orthorhombic Cu3YBa2O7 by vdW-DF-cx, Reuss's bound, as under hydrostatic pressure -> incompressibility 125 GPa; vs experiment: bulk modulus 114.8 GPa (single crystal, high-pressure X-ray diffraction)
quadruple perovskite Mn4Cu3CaO12 (Im-3) by r2SCAN+U -> incompressibility 220 GPa
cubic InSr3O (Pm-3m) by DFT (PBEsol) -> incompressibility 42 GPa
chalcopyrite GaCuS2 by revPBE+D3 -> incompressibility 87 GPa; vs experiment: bulk modulus 94 GPa (chalcopyrite)
BaSr3Pt (Cmc21) by r2SCAN+rVV10 -> incompressibility 15 GPa
monoclinic Zr3AsTe3 (P21/m) by r2SCAN+rVV10 -> incompressibility 61 GPa
trigonal Al8ScLa3 (P3m1) by DFT (r2SCAN) -> incompressibility 73 GPa
tetragonal Zn4IrY5 (P4/mmm) by DFT (r2SCAN) -> incompressibility 75 GPa